compound & space group & case & functional & remark & result & experiment \\
\hline
TaCu$_5$Zn$_4$ & P4/mmm, tetragonal & - & r²SCAN & - & wavelength (dip in reflectance) 460 nm; reflectance (dip in reflectance) 37 % & - \\
KSrMoF$_6$ & P$\bar{3}$1c, trigonal & - & r2SCAN+U & - & quadrupole coupling size (Sr) 61.8 MHz; highest NQR line (Sr) 10.3 MHz; field gradient Vzz (Mo) 2.47 ×10²¹ V/m²; field gradient's asymmetry (Mo) 0.00; quadrupole coupling size (Mo) 1.31 MHz; highest NQR line (Mo) 0.394 MHz & - \\
ScYAuAg & F$\bar{4}$3m, cubic & - & PET-OMAD-S (machine-learned potential) & without LO-TO splitting & highest zone-center phonon 186 cm-1 & - \\
CdSiP$_2$ chalcopyrite & - & structure relaxed at the r²SCAN level & r2SCANh & - & calculated band gap 2.07 eV & band gap = 2.2 eV \\
C$_{11}$H$_{10}$CrO$_3$ & P2$_1$/m, monoclinic & - & r2SCAN+rVV10 & - & hole mass (along c) 7.1 m_e; hole mass (along b) 10 m_e; hole mass (normal to the bc plane) 40 m_e & - \\
BaNiS$_2$ & Cmcm, orthorhombic & - & r²SCAN & - & quadrupole coupling size (Ni) 57.9 MHz; highest NQR line (Ni) 29.2 MHz; field gradient Vzz (S) -10.5 ×10²¹ V/m²; field gradient's asymmetry (S) 0.18; quadrupole coupling size (S) 17.6 MHz; highest NQR line (S) 8.87 MHz & - \\
TiPtNiZn & I-4m2 & (100) surface, 5.7 Å film & GGA-PBEsol & - & density of states within about 0.2 eV of the Fermi level 0.929 states/eV per atom & - \\
La$_2$Te$_5$O$_{13}$ & P$\bar{1}$, triclinic & - & r2SCAN + spin-orbit coupling & - & valence spin splitting 0.00 meV; valence spin splitting coefficient α 0.00 eV Å; conduction spin splitting 0.00 meV; conduction spin splitting coefficient α 0.00 eV Å & - \\
LuBi(BO$_3$)$_2$ & R$\bar{3}$, rhombohedral & N$_{\mathrm{O}}$ center & r2SCAN with HSE06 band edges & further charges may be stable & zero phonon line (electron capture at charge 0) 3.60 eV; relaxation energy (electron capture at charge 0) 1.17 eV; mean phonon energy (electron capture at charge 0) 69 meV; lower bound on the Huang Rhys factor (electron capture at charge 0) 17.0; classical barrier to nonradiative capture (electron capture at charge 0) 1.27 eV; emission peak if radiative (electron capture at charge 0) 2.44 eV & - \\
Nb$_3$W$_2$Mo$_3$ & Immm, orthorhombic & - & r²SCAN & - & width of hyperbolic range 0.00 eV; mean interband ε2 from 800 to 2500 nm 35 & - \\
LiBa4YIr2O12 & R-3m & - & r²SCAN & - & largest atomic moment 1.11 μB; magnetisation 0.00 T; lead of parallel spins over the best other order -58 meV per magnetic atom & - \\
a-La$_{0.8}$Ta$_{0.2}$O$_{1.7}$ on GaN & - & - & r2SCAN with hybrid band edges & a learned potential made the glass; this method failed a lab check: barrier for electrons & electron barrier 1.80 eV & - \\
YNbRh$_2$Bi$_2$ & Pmn2$_1$, orthorhombic & - & r²SCAN & - & hole mass (along a) 0.33 m_e; hole mass (along c) 0.65 m_e; hole mass (along b) 16 m_e & - \\
BaLaAuTe$_2$S & Cmcm, orthorhombic & - & HSE & - & electronic permittivity 7.75; refractive index 2.78; birefringence 0.052; reflectance below the gap 0.222; electronic polarisability 30.1 Å³ per formula unit & - \\
Nb$_2$WMn & Fm$\bar{3}$m, cubic & - & r²SCAN & - & mean Bader basin volume (Nb) 15.1 Å³; mean Bader basin volume (W) 20.5 Å³; mean Bader basin volume (Mn) 13.8 Å³ & - \\
Mg2Ni2Ga & C2/c & - & r²SCAN & - & unscreened plasma energy of free electrons 3.95 eV; least unscreened plasma energy over polarisations 3.08 eV; lowest plasmon 14.02 eV; plasmonic quality −ε1/ε2 at 633 nm 0.37; sunlight absorbed by an opaque piece 37 %; daylight through a 10 nm film 27 % & - \\